DFT results

monoclinic Cu2GeS3; r2SCAN; volume 18.3 A^3/atom
TaMn2 (space group P63/mmc), no spin; r2SCAN; volume 12.8 A^3/atom; vs experiment: TaMn2 (P63/mmc): volume 13.26 Å³/atom (diffraction)
ordered Sc0.25Ga0.25Al0.5N (space group P-42m), (001) in-plane biaxial strain of +3.6%; PBE; volume 12.2 A^3/atom
CsLaHf2O6 (space group Pmc21); r2SCAN; volume 14.3 A^3/atom
Zr2As3PS12 (space group Pm); r2SCAN; volume 27.0 A^3/atom
MgGeN2 (space group P3m1), (0001) in-plane biaxial strain of +0.8%; PBEsol; volume 12.1 A^3/atom
TiVB4 (space group Immm); r2SCAN; volume 8.1 A^3/atom
O3-type NaCoO2, pressure: 2.5 GPa; PBEsol; volume 9.1 A^3/atom